DFT results

ZnRh$_7$ (Fm$\bar{3}$m) by PET-MAD-S 1.6 (machine-learned potential) → E$_f$ -0.11 eV/atom
Zn$_2$Sn$_2$AsP$_3$ (C2) by HSE06 → E$_f$ -0.26 eV/atom
Hg$_3$BeTe$_4$ (P$\bar{4}$3m) by HSE06 + SOC → intrinsic S at 600 K -398 μV K⁻¹, intrinsic S at 900 K -258 μV K⁻¹
GeSb$_4$Se$_7$ (P$\bar{3}$m1) by PBE0-1/3 (remark: doubtful) → calculated E$_g$ (direct) 1.223 eV
Ag$_2$ZnIn (P4mm) by r2SCAN → zinc electric field gradient (V$_{zz}$) -2.30 ×10²¹ V/m², asymmetry parameter η of the Zn EFG tensor 0.00, size of the Zn NMR quadrupolar coupling C$_Q$ 6.79 MHz, highest zero-field quadrupole resonance frequency of the Zn nuclei 2.04 MHz, indium electric field gradient (V$_{zz}$) -8.82 ×10²¹ V/m², asymmetry parameter η of the In EFG tensor 0.00
HfAlC$_2$ (P4/mmm) by LDA → volume 11.0 A^3/atom
rock-salt YN (Fm$\bar{3}$m), $\mathrm{Y_{i}}$ defect by r2SCAN with HSE06 band edges (remark: further charges may be stable) → transition level ε(3+/2+) measured from the VBM 1.09 eV, transition level ε(3+/2+) measured down from the CBM 0.01 eV, transition level ε(2+/+) measured from the VBM 1.09 eV, transition level ε(2+/+) measured down from the CBM 0.00 eV, transition level ε(+/0) measured from the VBM 1.10 eV, transition level ε(+/0) measured down from the CBM 0.00 eV
ZrPd$_2$Zn$_3$ (P6/mmm) by r2SCAN → B$_0$ 144 GPa
AgSnBr$_3$ (P2$_1$/m) by HSE06 → calculated bandgap 3.07 eV
CuNi$_2$Fe$_3$(PO$_4$)$_6$ (R3) by r2SCAN+U → DOS at E$_F$ 0.37 per eV per atom
IrPdSb$_6$ (C2/m) by r2SCAN+rVV10 → DOS at E$_F$ 0.41 per eV per atom
C$_{17}$H$_{19}$ClO (P$\bar{1}$) by r2SCAN+rVV10 → electron effective mass m$_n$* (density of states) 7.3 m₀, CB effective density of states at 300 K 4.9e+20 cm^-3, energy difference between the first and second conduction bands 0.01 eV, hole effective mass m$_h$* 8.9 m₀, density of states effective mass of holes 7.7 m₀, effective density of states at the valence band edge at 300 K 5.4e+20 cm^-3
monoclinic LaVO$_4$, $\mathrm{In_{V}}$ defect, dopant: In, 12.5% by HSE06 → calculated largest E$_g$ near the Fermi energy 2.414 eV, calculated highest occupied to lowest unoccupied eigenvalue gap 2.414 eV, total magnetization of the cell 2 μB, maximum site-projected spin moment 0.838 μB [expt.: undoped LaVO4 (monoclinic monazite, P21/c): band gap 3.4 eV (powder, 300 K, diffuse reflectance)]
BaB$_4$O$_7$ (Pmn2$_1$), absolute temperature 600 K by r2SCAN → third-order force as a percentage of the second-order force for classical thermal displacements 15, 4ph percentage of the scattering rate of heat-carrying modes 6, coherences' conductivity κ$_C$ as a percentage of total lattice thermal conductivity 14
a-Hf$_{0.74}$Al$_{0.26}$O$_{1.055}$N$_{0.543}$ by r2SCAN+rVV10 (remark: a learned potential made the glass) → average Al Born effective charge Z* 2.90 e, average Hf Born effective charge Z* 4.81 e, average N Born effective charge Z* -3.05 e, average O Born effective charge Z* -2.53 e
BiInSe3 (R3m), Se on Bi's site, in the growth that favours it most by r2SCAN+rVV10 with HSE06 band edges → defect formation enthalpy with the Fermi energy at midgap 0.86 eV
Sr$_2$ZnCd$_3$Sn$_2$Si$_2$ (C2) by r2SCAN → volume 24.5 A^3/atom
PtInGe (R-3m) by r2SCAN → first-neighbor distance r(Pt–Ge) 2.54 Å, first-neighbor distance r(Pt–In) 2.76 Å
C$_6$H$_4$N$_4$O$_3$Zn (P2$_1$/c), $\mathrm{Cl_{O}}$ defect, on the 4e position, fractional coordinates 0.29, 0.55, 0.7 by r2SCAN+rVV10 with HSE06 band edges → ZPL of the conduction-band-to-defect transition (initial charge state 0) 2.45 eV, lattice relaxation energy for electron capture by the 0 charge state 1.67 eV, average phonon energy for electron capture in charge state 0 43 meV, classical electron capture barrier for charge state 0 0.09 eV, vertical emission energy for radiative electron capture by the 0 state 0.79 eV, free-to-bound emission linewidth at 300 K (electron capture in charge state 0) 0.76 eV
CoPtSbO$_6$ (P4$_2$nm) by r2SCAN+U → B$_0$ 230 GPa
RuCo$_3$Ag (R3m), at 8 gigapascals by PBEsol+DMFT → calculated bandgap 0.00 eV
FeMn2Pt2Ni4 (Immm) by MACE-MPA-0 (machine-learned potential) (remark: not the ground state) → B$_0$ 172 GPa
Mg2OS (Pmmn), at 600 K by r2SCAN → κ$_{ph}$ 4.4 W m⁻¹ K⁻¹, κ$_{lat}$ without phonon-isotope scattering 4.4 W m⁻¹ K⁻¹, lattice thermal conductivity at a grain size of 100 nm 3.8 W m⁻¹ K⁻¹, thermal diffusivity α (lattice only) 1.5 mm²/s, heat capacity at constant volume (C$_v$) 2.83 MJ/(m³ K), heat-capacity-weighted phonon–phonon linewidth in per cent of frequency 4.3
FrCmCl4 (P-1) by r2SCAN+rVV10 → constant-volume specific heat (Cv, 298 K) 0.235 J/g·K
HgCdSeS (R3m), $\mathrm{V_{Hg}}$ defect by r2SCAN+rVV10 with HSE06 band edges (remark: further charges may be stable) → transition level ε(2+/0) measured from the VBM 0.12 eV, transition level ε(2+/0) measured down from the CBM 0.57 eV, transition level ε(0/2-) measured from the VBM 0.35 eV, transition level ε(0/2-) measured down from the CBM 0.34 eV
Ca3VN3 (Cmcm), at 300 K by r2SCAN → frequency at 50% cumulative lattice thermal conductivity for 100 nm grains 117 cm^-1, frequency at 90% cumulative lattice thermal conductivity for 100 nm grains 276 cm^-1
Hf$_2$TiNi$_4$Sb$_4$ (I$\bar{4}$2m), valence-band holes by r2SCAN + SOC (remark: The undoped crystal's own electrons and holes change the coefficient by 10 μV/K or more up to 10¹⁸ per cm³ at 600 K and up to 10¹⁹ at 900 K, and the second set's often at heavier doping and lower temperature too. Those values hang on the gap, and on giving electrons and holes the same relaxation time. HSE06 gives these bands a gap of 0.73 eV) → Seebeck coefficient (1e+18 cm⁻³ doping, 300 K) 546 μV K⁻¹, Seebeck coefficient (1e+19 cm⁻³ doping, 300 K) 348 μV K⁻¹, Seebeck coefficient (1e+20 cm⁻³ doping, 300 K) 156 μV K⁻¹, Seebeck coefficient (1e+21 cm⁻³ doping, 300 K) 72 μV K⁻¹
Au(111) on Al$_6$Ge$_5$(10$\bar{1}$1) by r2SCAN+rVV10 with HSE06 band edges (remark: this method failed a lab check: a barrier's change between two metals on one substrate) → n-SBH 0.462 eV, p-SBH 0.345 eV
Rb$_2$Ga$_2$O(BO$_3$)$_2$ (P2$_1$/c) by r2SCAN → valence-band hole effective mass at an angle of 22° to a 15 m₀, hole mass along the b-axis 24 m₀, hole effective mass at 4° from [101] 25 m₀
Bi2Te (P-3m1) by r2SCAN+rVV10 → G 20 GPa, Young's modulus 50 GPa
TaCo$_2$P$_2$ (P$\bar{3}$m1) by PET-OMat-S (machine-learned potential) (remark: without LO-TO splitting) → highest phonon wavenumber at q = 0 (without LO–TO splitting) 432 cm^-1
Sr(NH$_2$)$_2$ (I4$_1$/amd), electrons in the conduction band by HSE06 + SOC → Seebeck coefficient (1e+18 cm⁻³ doping, 900 K) -541 μV K⁻¹, Seebeck coefficient (1e+19 cm⁻³ doping, 900 K) -344 μV K⁻¹, Seebeck coefficient (1e+20 cm⁻³ doping, 900 K) -162 μV K⁻¹